Simulation summary

Formula, Symmetry, System, lab value, Functional, Static ε_r
Sr2Fe2O5, "Ima2, #46", -, -, "r²SCAN+U, with HSE06's ε∞", 18.4
Li3N, "P6/mmm, #191", (0001) in-plane biaxial strain of +1%, "unstrained Li3N (P6/mmm): static permittivity = 6 (along c, infrared reflectivity)", DFT-r2SCAN, 10.1